At the r2SCAN meta-GGA level, AlB2-type ScB2 (space group P6/mmm) shows a ρa(300 K) of 8.4 μΩ cm and an electrical resistivity along the c axis at 300 K of 9.3 μΩ cm. In experiments on it, the resistivity is 15 μΩ cm (295 K) and the resistivity is 55 μΩ cm.
According to r2SCAN meta-GGA, Sc4Ni3Rh (space group Pmmm) has a ρa(300 K) of 12 μΩ cm, a 300 K resistivity in the b direction of 8.3 μΩ cm and an electrical resistivity along the c axis at 300 K of 8.8 μΩ cm.
At the PBEsol with spin–orbit coupling level, Hf2Zn (space group I4/mmm) shows a ρa(300 K) of 27 μΩ cm and an electrical resistivity along the c axis at 300 K of 55 μΩ cm.
At the DFT (PBEsol) level, rhombohedral PtNi (space group No. 166) shows a ρa(300 K) of 3.8 μΩ cm and an electrical resistivity along the c axis at 300 K of 6.5 μΩ cm.
At the r2SCAN meta-GGA level, orthorhombic Ti₃SiO (space group No. 63) shows a ρa(300 K) of 28 μΩ cm, a 300 K resistivity in the b direction of 57 μΩ cm and an electrical resistivity along the c axis at 300 K of 22 μΩ cm.
At the r2SCAN meta-GGA level, hexagonal PbCdYb (space group No. 189) shows a ρa(300 K) of 94 μΩ cm and an electrical resistivity along the c axis at 300 K of 51 μΩ cm.
According to DFT (PBEsol), orthorhombic Co₆Ge₂Si (space group No. 38) has a ρa(300 K) of 81 μΩ cm, a 300 K resistivity in the b direction of 180 μΩ cm and an electrical resistivity along the c axis at 300 K of 160 μΩ cm.
According to r2SCAN meta-GGA, hexagonal close-packed zirconium has a ρa(300 K) of 45 μΩ cm and an electrical resistivity along the c axis at 300 K of 38 μΩ cm. When it is measured, the resistivity is 41 μΩ cm (293 K, soft) and the resistivity is 40 μΩ cm (hcp, 293 K).
According to PBEsol with spin–orbit coupling, hexagonal GaIrTa (space group No. 189) has a ρa(300 K) of 77 μΩ cm and an electrical resistivity along the c axis at 300 K of 35 μΩ cm.
At the r2SCAN meta-GGA level, orthorhombic Rh₃YSi₂ (space group No. 74) shows a ρa(300 K) of 12 μΩ cm, a 300 K resistivity in the b direction of 44 μΩ cm and an electrical resistivity along the c axis at 300 K of 45 μΩ cm.
According to DFT (PBEsol), FeCuSb (space group P4/nmm) has a ρa(300 K) of 20 μΩ cm and an electrical resistivity along the c axis at 300 K of 23 μΩ cm.